Experiment gives Ba2YSbO6 (Fm-3m, Z = 4) a unit cell volume of 593.3 Å³.
Experiment gives GeBi4Te7 (hexagonal, P-3m1, Z = 1) a unit cell volume of 392.4 Å³.